Crystal  Symmetry  Method  Result  experiment
cubic Ag2MoO4  Fd-3m, No. 227  AM05  calculated smallest direct band-gap energy E_g,dir 1.94 eV  optical gap = 3.38 eV (the highest of five samples, the lowest being 3.30 eV, at an unstated temperature, by diffuse reflectance, on a powder)
RbNiPaSe3  Cmcm  HSE  calculated smallest direct band-gap energy E_g,dir 1.38 eV; calculated E_g^SOC 1.26 eV; calculated E_g^dir (with SOC) 1.28 eV  -